DFT results

r2SCAN meta-GGA gives AuAgPdLa (R3m, No. 160) a zz component of the La electric-field-gradient tensor in its principal axis system of -5.67 ×10²¹ V/m², an electric field gradient asymmetry η at the lanthanum nucleus of 0.00, a La quadrupolar coupling constant CQ (absolute value) of 28.3 MHz, a highest nuclear quadrupole resonance frequency of lanthanum of 6.05 MHz, a zz component of the Pd electric-field-gradient tensor in its principal axis system of 9.95 ×10²¹ V/m² and an electric field gradient asymmetry η at the palladium nucleus of 0.00.
DD-r2SCANH with spin-orbit coupling gives fresnoite-type TiBa₂Ge₂O₈ (P4bm, No. 100) a computed band gap of 7.1 eV.
r2SCAN shifted to the HSE06 gap predicts that monoclinic Dy2O3 (C2/m) has a refractive index in the long-wavelength limit of 1.96, an electronic dielectric constant of 3.85, a real refractive index (589 nm) of 1.99, a long-wavelength Δn of 0.041, a double refraction for 589 nm light of 0.043 and an Abbe coefficient of 47. In experiments on it, the refractive index is 2.035 (B, at 589 nm). In experiments on Dy2O3 (phase not stated), the electronic permittivity is 3.42 (optical-region permittivity, evaporated thin film, amorphous or polycrystalline).
r2SCAN with HSE06 band edges gives a F vacancy defect (VF) in cubic BaF₂ a PL FWHM (300 K, hole capture, initial charge 0) of 0.65 eV.
vdW-DF3-opt2 predicts that La₂PBr₂ (P3̄m1, No. 164) has an energy of exfoliation of 13.43 meV/Å^2.
r2SCAN+U gives AgCu2F6 (P21/c) a 4d orbital population per Ag atom (occupied states) of 9.3, an occupied Ag 4d band centre relative to the VBM of -2.20 eV, a 3d orbital population per Cu atom (occupied states) of 9.1, an occupied Cu 3d band centre relative to the VBM of -3.01 eV, a 2p orbital population per F atom (occupied states) of 5.7 and an occupied F 2p band centre relative to the VBM of -3.31 eV.
DD-RSH-CAM with spin-orbit coupling predicts that GaN₅O₁₄ (C2, No. 5) has a computed band gap of 7.4 eV.
r2SCAN meta-GGA gives CrMo₃Hf₂ (R3̄m, No. 166) a Hf-5d N(EF) per eV per Hf atom of 0.46, a Mo-4d N(EF) per eV per Mo atom of 0.46 and a Cr-3d N(EF) per eV per Cr atom of 0.69.
r2SCAN+SOC predicts that VCrMnGa (F-43m) has an orbital moment μL of V for spins parallel to the a axis of -0.016 μB, an orbital moment μL of Cr for spins parallel to the a axis of -0.009 μB and an orbital moment μL of Mn for spins parallel to the a axis of 0.012 μB.
HSE06 hybrid DFT predicts that an O vacancy defect (VO) in Mg₂Ge₃O₈ (C2/m, No. 12) (crystallographic position 8j, x/a = 0.11, y/b = 0.23, z/c = 0.87) has a (0/2+) charge transition level above the VBM of 3.34 eV and a (0/2+) charge transition level below the CBM of 1.98 eV.
HSE06 with r2SCAN's spin-orbit shift gives a HfSSe/GaS heterobilayer a computed band gap of GaS of 3.30 eV and a computed band gap of HfSSe of 1.41 eV.
r2SCAN+rVV10 and r2SCAN predicts that InZnAgTe₃ (Cm, No. 8) (remark: signs depend on the cell's orientation) has a piezoelectric constant d11 of 1.5 pC/N, a piezoelectric constant d12 of 0.2 pC/N, a piezoelectric constant d13 of -1.2 pC/N, a piezoelectric constant d15 of -0.7 pC/N, a piezoelectric constant d24 of -0.1 pC/N and a piezoelectric constant d26 of 0.9 pC/N.
r2SCAN meta-GGA predicts that Tc₂CaBaO₆ (R3, No. 146) has a total magnetic moment per atom of 0.0 μB per atom.
r2SCAN with HSE06 band edges predicts that interstitial O in Mg2GeO4 (Fd-3m) (remark: further charges may be stable) has an emission FWHM at room temperature for electron capture in charge state +1 of 0.85 eV.
r2SCAN meta-GGA predicts that Na₂TeO₃ (P2₁/c, No. 14) has a K/μ of 1.55, a speed of longitudinal sound waves of 4.19 km s⁻¹, a transverse speed of sound of 2.47 km s⁻¹, an average speed of sound of 2.74 km s⁻¹, a Debye temp. of 335 K and a minimal lattice thermal conductivity (k_min) of 0.86 W/(m K).
an optimally tuned hybrid with spin-orbit coupling gives chalcopyrite MgSiAs₂ a computed band gap of 2.0 eV. In the lab, it shows a band gap of 1.83 eV.